- CoTi2 in Fm-3m: DFT-PBEsol mass per unit volume 5.484 g/cm³, mean nearest-neighbour distance 2.478 Å, cell length a 5.722 Å, avg. NN distance at the Ti site (4 neighbors) 2.478 Å
- cubic BAs in F-43m, at 2.5 GPa: DFT-PBEsol electron effective mass m* 0.29 m_e
- KO in P63/mmc: revPBE+D3 (remark: doubtful: it relaxed to a cell whose proportions differ from the given one's by over 8%) V/N 18.6 Å3/atom; vs experiment: KO (Cmce): volume 19.10 Å³/atom (diffraction)
- ThZrF8 in P-4, temperature: 300: self-consistent phonons (a learned potential corrected by r2SCAN, on DFT's structure as the potential relaxed it when warm) lowest static phonon frequency in the supercell at room temperature (SCPH, r2SCAN-corrected potential) 54 cm^-1, static frequency of the softest cell-doubling mode at room temperature (SCPH, r2SCAN-corrected potential) 70 cm^-1, static frequency of the lowest Γ-point optical phonon at room temperature from SCPH with an r2SCAN-corrected potential 81 cm^-1, anharmonicity measure σ at room temperature from SCPH with an r2SCAN-corrected potential 0.25, equilibrium volume at room temperature (SCPH, r2SCAN-corrected MLIP) 12.68 Å3/atom, SCPH phonon free energy at room temperature using a machine-learned potential corrected to r2SCAN 17.0 meV atom⁻¹
- Pd$_{3}$Ir/Ir/Pt(111) (ε = −1.5%): PBE normalized first moment of the d-projected DOS -2.37 eV
- RuPo$_{2}$ in Pbcn, no. 60: r2SCAN+rVV10 B$_{0}$ 100 GPa
- MgIr$_{2}$ in P6$_{3}$/mmc, no. 194: DFT-r2SCAN elastic shear modulus 63 GPa, Young modulus 173 GPa
- Ba$_{2}$Cu$_{2}$ThSe$_{5}$ in C2/m, no. 12: rev-vdW-DF2 net magnetic moment μ 0.00 μB/atom
- Ta2WC3 in P21/m, neutral W vacancy, 24-atom cell, from the pure elements: DFT-PBEsol (remark: doubtful) E$_{form}$ 1.68 eV
- ScNiH$_{4}$ in P4/mmm, no. 123: DFT-r2SCAN calculated band gap E$_{g}$ 0.00 eV
- Y$_{8}$Ge$_{5}$C$_{2}$ in I$\bar{4}$, no. 82: DFT-r2SCAN transport spin polarisation P$_{t}$ (negative for minority spin) 0.0 %, lowest plasma frequency ω$_{p}$ along any direction 1.69 eV, maximum directional plasma frequency ω$_{p}$,max 1.94 eV, ρλ 37.8 10⁻¹⁶ Ω m², ρ$_{0λ}$ along the optimal transport axis 31.4 10⁻¹⁶ Ω m², ρλ along the worst axis 42.1 10⁻¹⁶ Ω m²
- Ti$_{2}$FeNi$_{2}$Sn$_{2}$ in I$\bar{4}$2d, no. 122: DFT-PBE net magnetic moment μ 0.00 μB/atom
- Janus SnSSe in P3m1, no. 156: rev-vdW-DF2 elastic constant C$_{33}$ 28.88 GPa, elastic constant C$_{44}$ 10.29 GPa
- La$_{2}$Yb in Immm, no. 71: anisotropic Eliashberg theory in PBEsol critical temperature within the anisotropic Migdal–Eliashberg formalism 5.0 K
- rhombohedral barium titanate: DFT-PBEsol wavenumber of the lowest-lying optical phonon at the Brillouin zone centre (negative if imaginary) 163.5 cm^-1
- ThBiPo in P4/nmm, no. 129: anisotropic Eliashberg theory in r2SCAN anisotropic Migdal–Eliashberg critical temperature T$_{c}$ calculated with r²SCAN 0.0 K
- CsRbO in F$\bar{4}$3m, no. 216, biaxially strained by -0.5% in the (001) plane: DFT-PBEsol ε$_{s}$ 12.6
- Zr$_{2}$HfCN$_{2}$ in I4/mmm, no. 139, using the Ti$_{2}$HfCN$_{2}$ cell parameters: DFT-PBEsol ρλ along the c-axis 9.380 10⁻¹⁶ Ω m²
- PtZnSi in Pnma, no. 62: DFT-r2SCAN solar absorptance α$_{s}$ (flat surface) 23 %, LSPR quality factor −ε′/ε″ (λ = 633 nm) 2.34, spectral reflectance at 633 nm 83 %, light transmittance τ$_{v}$ of a layer of thickness 10 nm under daylight illumination 49 %
- Mo1 O7 Ru1 Sr3 in I4mm, #107: DFT-r2SCAN mass per unit volume 5.95 g/cm³, formation energy ΔE$_{cp}$ relative to the most competing phases 98 meV atom⁻¹, cohesive energy per atom 5.58 eV atom⁻¹, density of states at the Fermi energy 0.22 per eV per atom
- Ra$_{2}$PbF$_{6}$ in Imm2, no. 44: DFT-HSE06 calculated E$_{g}$^dir 6.72 eV, calculated band gap with SOC 5.95 eV, mass per unit volume 6.95 g/cm³, formation energy ΔE$_{cp}$ relative to the most competing phases 10 meV atom⁻¹
- CaBi$_{2}$ in Cmcm, no. 63: DFT-PBE net magnetic moment μ 0.00 μB/atom
- zinc-blende silicon carbide, uniaxially strained by -1% along [001]: PET-OMAD-S (machine-learned potential) V/N 10.3 Å3/atom; vs experiment: unstrained SiC (F-43m): volume 10.35 Å³/atom (diffraction)
- CrPCl, sheet, two layers, turned 180°, P over Cl: DFT-HSE06 net magnetic moment μ 0.67 μB/atom